DFT results

Task: estimate the r2SCAN result for NdPdGa3 (space group I-4m2).
Answer: volume per atom 19 A^3/atom

Task: estimate the HSE06+D3 result for Be3Te8SeO16F12 (space group Pm).
Answer: volume per atom 14 A^3/atom

Task: estimate the r2SCAN+rVV10 result for LaGaSe2 (space group C2).
Answer: volume per atom 25 A^3/atom

Q: What does r2SCAN+rVV10 give for ScSbF6 (space group R-3)?
A: The volume per atom is 15 A^3/atom.

Task: estimate the r2SCAN result for ZrAuIn (space group P63mc).
Answer: volume per atom 21 A^3/atom

Task: estimate the PET-OMat-S (machine-learned potential) result for CoNi3Cu4 (space group P-4m2).
Answer: volume per atom 11 A^3/atom

Q: What does r2SCAN+rVV10 give for GaAlS3 (space group C2/m)?
A: The volume per atom is 21 A^3/atom.

Q: What does r2SCAN+rVV10 give for Ag2ZnSnTe4 (space group I-4)?
A: The volume per atom is 32 A^3/atom.

Task: estimate the r2SCAN result for CaCuAu3 (space group I4mm).
Answer: volume per atom 20 A^3/atom

Task: estimate the r2SCAN+U result for MnGeF6 (space group Fm-3m).
Answer: volume per atom 15 A^3/atom

Q: What does r2SCAN+rVV10 give for Tl5SbS6 (space group C2/m)?
A: The volume per atom is 25 A^3/atom.

Q: What does PBEsol give for Al3B2As5 (space group Imm2)?
A: The volume per atom is 19 A^3/atom.

Task: estimate the PET-OMat-S (machine-learned potential) result for C5Ge4Si3 (space group P3m1).
Answer: volume per atom 13 A^3/atom

Q: What does r2SCAN+U give for Ra2Mn(OH)6 (space group P21/c)?
A: The volume per atom is 12 A^3/atom.

Q: What does vdW-DF3-opt1 give for YAgS2 (space group C2)?
A: The volume per atom is 22 A^3/atom.

Q: What does r2SCAN give for Ta4Mo3 (space group R-3m)?
A: The volume per atom is 17 A^3/atom.

Q: What does r2SCAN give for Nb4InC2S (space group P-6m2)?
A: The volume per atom is 15 A^3/atom.

Q: What does r2SCAN give for two-layer pseudowollastonite (CaSiO3) (+1.2% uniaxial strain along [001])?
A: The volume per atom is 13 A^3/atom.
Experiment gives unstrained CaSiO3 (C2/c) a volume of 13.27 Å³/atom (diffraction).

Task: estimate the PET-OMat-S (machine-learned potential) result for MgCdC2N4 (space group R-3m).
Answer: volume per atom 13 A^3/atom

Q: What does r2SCAN give for Sc4Ir3In (space group P4/mmm)?
A: The volume per atom is 18 A^3/atom.

Task: estimate the r2SCAN result for MgCdSn2SbAs3 (space group Cm).
Answer: volume per atom 30 A^3/atom

Q: What does PET-OMat-S (machine-learned potential) give for Ti2MoCu (space group Fm-3m)?
A: The volume per atom is 15 A^3/atom.

Q: What does r2SCAN give for Ga5Al3Bi8 (space group Amm2)?
A: The volume per atom is 32 A^3/atom.

Q: What does r2SCAN give for PuSi2 (space group P6/mmm)?
A: The volume per atom is 19 A^3/atom.
As measured, PuSi2 (I41/amd) has a volume of 17.99 Å³/atom (diffraction).